With GGA-PBE, we obtain for B1 MgSe a volume of 20.9 Å³ per atom.
With r²SCAN, we obtain for fcc Ag a volume of 17.3 Å³ per atom. As measured, Ag (Fm-3m) has a volume of 17.06 Å³/atom (diffraction).